Simulation summary

compound  symmetry  case  method  remark  result  experiment
NaCuTiO₃  Pnma  -  DFT-HSE06  -  calculated minimum direct band gap 3.19 eV; calculated band gap including spin-orbit coupling 2.93 eV  -
Ba₂CaB₆O₁₂  R3̄  -  DFT-HSE06  -  calculated Eg 6.74 eV  optical gap = 6.97 eV (single crystal, UV transmission cutoff)
TiPtIn₂  Cmcm  -  DFT-r2SCAN  -  size of the spin moment per titanium atom with spin-orbit interaction included 0.60 μB  -
Hf2Si  Pnma  (201) surface  DFT-r2SCAN  -  surface formation energy 1.96 J m⁻²  -
monoclinic strontium monoaluminate  -  Sr-site Li, Wyckoff site 2a, x = 0.2, y = 0, z = 0.03  DFT-HSE06  further charges may be stable  (0/-) thermodynamic transition level above the valence band edge 0.77 eV; (0/-) thermodynamic transition level below the conduction band edge 5.18 eV  -
C28H28Br2N2O12  P-1  -  r²SCAN+rVV10 shifted to the HSE06 gap  -  static refractive index n(0) 1.82; electronic dielectric constant 3.31; refractive index at a wavelength of 589 nm 1.90; birefringence Δn at long wavelengths 0.491; Δn at 589 nm 0.617; Abbe coefficient 10  -
SrCrNiAs₂  I4̄m2  -  DFT-r2SCAN  -  electric field gradient (EFG) Vzz at arsenic nuclei 5.54 ×10²¹ V/m²; ηQ(As) 0.60; size of the As NMR quadrupolar coupling CQ 41.7 MHz; highest ν_NQR(As) 22.1 MHz  -
Ag₃ZrF₈  Pm3̄m  -  DFT-r2SCAN  -  R at λ = 450 nm 10 %; R at λ = 550 nm 7 %; R at λ = 633 nm 6 %; R at λ = 650 nm 6 %  -